Within DSH, GaSiO3 (space group P-31m, #162) (+1.5% shear, axes [0001] and [11-20]) is found to have a theoretical energy gap of 6.99 eV.
ordered Ga0.25Al0.75N (space group P-43m, #215) was studied in DFT (r2SCAN), where its theoretical energy gap equals 4.00 eV. Measurements on Ga0.25Al0.75N (alloy, wurtzite, P63mc) find a band gap of 5.25 eV (film, 300 K, deep-UV photoluminescence).
Hf2V3Ag (space group R-3m) was studied in hybrid DFT (HSE06), where its theoretical energy gap equals 0.00 eV.
Within hybrid DFT (HSE06), CuGaGe13Si17 (space group Pm) is found to have a theoretical energy gap of 0.00 eV.
Within DFT (PBEsol), MoFe3 (space group Pm-3m, #221) is found to have a theoretical energy gap of 0.00 eV.
Within r2SCAN+U, NiSiO3 (nickel metasilicate) (space group C2/c, #15) is found to have a theoretical energy gap of 3.64 eV.
zinc-blende ZnSe (space group F-43m, #216) was studied in DFT (r2SCAN), where its theoretical energy gap equals 1.87 eV. Experiment gives ZnSe (F-43m) a band gap of 2.7 eV (zincblende, 298 K).
Within DFT (r2SCAN), LaNi3Al9 (space group R32) is found to have a theoretical energy gap of 0.00 eV.
LaV2 (space group P6/mmm, #191) was studied in MS-PBEl (remark: not the ground state; doubtful), where its theoretical energy gap equals 0.00 eV.
Within r2SCAN+rVV10, BaCuBiAs (space group P4/nmm, #129) is found to have a theoretical energy gap of 0.00 eV.
HfPdIn2 (space group P4/mmm, #123) was studied in DFT (r2SCAN), where its theoretical energy gap equals 0.00 eV.
HfSnPt2Se8 (space group P2/m, #10) (+1.2% strain applied along the [100] axis) was studied in N12-SX, where its theoretical energy gap equals 0.93 eV.
double perovskite Ba2ScNbO6 was studied in hybrid DFT (HSE06), where its theoretical energy gap equals 4.23 eV.
Within hybrid DFT (HSE06), W4Cr5 (110) (space group I4/mmm, #139) (film 12.6 angstroms in thickness) is found to have a theoretical energy gap of 0.00 eV.
Within hybrid DFT (HSE06), Sr4SnN4 (space group P-1) is found to have a theoretical energy gap of 1.65 eV.
InSnO2 (space group C2/m, #12) was studied in DFT (r2SCAN), where its theoretical energy gap equals 0.00 eV.
Within hybrid DFT (HSE06), BaAu2SiSe4 (space group I222, #23) is found to have a theoretical energy gap of 1.65 eV.
beta-tricalcium dinitride (10-10) (film 3.5 angstroms in thickness) was studied in TASK, where its theoretical energy gap equals 0.98 eV. In the lab, bulk Ca3N2 (α, anti-bixbyite, Ia-3) shows a band gap of 1.55 eV.
1T-zirconium(IV) selenide (P = 0.5 GPa) was studied in MS-PBEl, where its theoretical energy gap equals 0.42 eV. As measured, ZrSe2 (1T, P-3m1) at ambient pressure has a band gap of 1.1 eV.
Cs2PbCl2Br2 (space group I4/mmm, #139) was studied in BEEF-vdW, where its theoretical energy gap equals 2.87 eV.
Within r2SCAN+SOC, Ba2Zn4AlSn3 (space group P-4m2, #115) is found to have a theoretical energy gap of 0.00 eV.
Within hybrid DFT (HSE06), RbCdZrF7 (space group Cmcm, #63) is found to have a theoretical energy gap of 7.54 eV.
Ag2BeSnTe4 (space group I-4, #82) was studied in hybrid DFT (HSE06), where its theoretical energy gap equals 1.10 eV.
Within DFT (r2SCAN), Mg2Si (space group Fm-3m) is found to have a theoretical energy gap of 0.44 eV. Experimentally, Mg2Si (Fm-3m) has a band gap of 0.8 eV (approximate value).
SnAsS3 (space group R-3, #148) (using the SnPS3 cell parameters) was studied in DFT (LDA), where its theoretical energy gap equals 0.67 eV.
SbGaO3 (space group Pm-3m, #221) was studied in hybrid DFT (HSE06), where its theoretical energy gap equals 2.01 eV.
Sr3Ag2Cu2P4 (space group P-3m1, #164) was studied in DFT (r2SCAN), where its theoretical energy gap equals 0.00 eV.
Cs2Au2Sn (space group Fdd2, #43) was studied in DFT (r2SCAN), where its theoretical energy gap equals 0.61 eV.
Within hybrid DFT (HSE06), La4AgTe3 (space group P2/c, #13) is found to have a theoretical energy gap of 0.00 eV.
Within TASK, RbCdYBr5Cl (space group P1) (+1% uniaxial strain along [001]) is found to have a theoretical energy gap of 5.07 eV.
Within DFT (r2SCAN), GdCuMnGe2 (space group I-4m2, #119) (under biaxial strain of -1.2% in the (100) plane) is found to have a theoretical energy gap of 0.00 eV.
HoP3O9 (space group Cc) was studied in DFT (r2SCAN) (remark: 4f levels left out), where its theoretical energy gap equals 6.47 eV.